Calculated properties

rock-salt ScAs | PET-OMAD-S (machine-learned potential) | average linear CTE at room temperature: 11.27 ppm/K | Grüneisen constant γ at room temperature: 1.539 | C_P(T = 300 K): 47.22 J/(mol K) | absolute entropy at 298.15 K: 60.04 J/(mol K)
Ni4CrZr (#216) | DFT (r2SCAN) | convex hull distance ΔE_hull: 13 meV/atom | cohesive energy (E_coh): 4.92 eV atom⁻¹ | DOS at the Fermi level: 0.67 per eV per atom | Sommerfeld constant without mass enhancement: 9.48 mJ/(mol K²) | crystallographic density D_x: 8.15 g/cm^3
Mn2CaCsBr8 (#147) | r²SCAN+U+rVV10 | convex hull distance ΔE_hull: 106 meV/atom | DOS at the Fermi level: 0.78 per eV per atom | Sommerfeld constant without mass enhancement: 22.1 mJ/(mol K²) | crystallographic density D_x: 3.89 g/cm^3
Sc3GaN4 (Cmmm) | DFT (r2SCAN) | lowest q = 0 optical phonon frequency ν_opt (minus sign if imaginary): 90.95 cm^-1 | average linear CTE at room temperature: 10.00 ppm/K | Grüneisen constant γ at room temperature: 2.208 | C_P(T = 300 K): 155.92 J/(mol K) | absolute entropy at 298.15 K: 138.40 J/(mol K)
SnCoLa5 (#123) | DFT (r2SCAN) | convex hull distance ΔE_hull: 74 meV/atom | cohesive energy (E_coh): 4.23 eV atom⁻¹ | DOS at the Fermi level: 0.87 per eV per atom | Sommerfeld constant without mass enhancement: 14.42 mJ/(mol K²) | crystallographic density D_x: 6.86 g/cm^3 | formation energy E_f calculated with spin–orbit coupling (SOC): -0.282 eV atom⁻¹
InAgZrSc (#216) | DFT (r2SCAN) | convex hull distance ΔE_hull: 85 meV/atom | cohesive energy (E_coh): 4.04 eV atom⁻¹ | DOS at the Fermi level: 0.44 per eV per atom | Sommerfeld constant without mass enhancement: 4.20 mJ/(mol K²) | crystallographic density D_x: 7.00 g/cm^3
AuIrBa2N (#123) | r²SCAN+rVV10 | convex hull distance ΔE_hull: 0.0 meV/atom | cohesive energy (E_coh): 4.90 eV atom⁻¹ | DOS at the Fermi level: 0.37 per eV per atom | Sommerfeld constant without mass enhancement: 4.30 mJ/(mol K²) | crystallographic density D_x: 9.14 g/cm^3 | formation energy E_f calculated with spin–orbit coupling (SOC): -0.750 eV atom⁻¹
fluorite-type LuH2 (#225) | DFT (r2SCAN) | convex hull distance ΔE_hull: 0.0 meV/atom | cohesive energy (E_coh): 3.76 eV atom⁻¹ | DOS at the Fermi level: 0.18 per eV per atom | Sommerfeld constant without mass enhancement: 1.29 mJ/(mol K²) | crystallographic density D_x: 9.45 g/cm^3 [measured: Sommerfeld coefficient 2.1 mJ/(mol K²) (with about 5% of lutetium metal in the powder, below 7 K, from the heat capacity, on cold-pressed powders), density 9.22 g/cm³ (fluorite)]
TiRh3 (Pm-3m) | DFT (r2SCAN) | vibrational entropy S_vib at T = 50 K: 6.8 J/(mol K) | vibrational entropy S_vib at T = 100 K: 34.8 J/(mol K) | vibrational entropy S_vib at T = 200 K: 87.6 J/(mol K) | vibrational entropy S_vib at T = 298 K: 123.6 J/(mol K) | vibrational entropy S_vib at T = 600 K: 191.2 J/(mol K) | vibrational entropy S_vib at T = 1000 K: 241.6 J/(mol K)
Cr6MoV5 (#65) | DFT (r2SCAN) | convex hull distance ΔE_hull: 66 meV/atom | cohesive energy (E_coh): 4.13 eV atom⁻¹ | DOS at the Fermi level: 0.85 per eV per atom | Sommerfeld constant without mass enhancement: 24.1 mJ/(mol K²) | crystallographic density D_x: 7.10 g/cm^3
In3CdTl2F12 (#166) | DFT (r2SCAN) | convex hull distance ΔE_hull: 91 meV/atom | cohesive energy (E_coh): 3.73 eV atom⁻¹ | DOS at the Fermi level: 0.23 per eV per atom | Sommerfeld constant without mass enhancement: 9.7 mJ/(mol K²) | crystallographic density D_x: 5.08 g/cm^3 | formation energy E_f calculated with spin–orbit coupling (SOC): -2.427 eV atom⁻¹
CdPtCa (#62) | DFT (r2SCAN) | convex hull distance ΔE_hull: 0.0 meV/atom | cohesive energy (E_coh): 3.74 eV atom⁻¹ | DOS at the Fermi level: 0.34 per eV per atom | Sommerfeld constant without mass enhancement: 2.40 mJ/(mol K²) | crystallographic density D_x: 8.72 g/cm^3 | formation energy E_f calculated with spin–orbit coupling (SOC): -0.756 eV atom⁻¹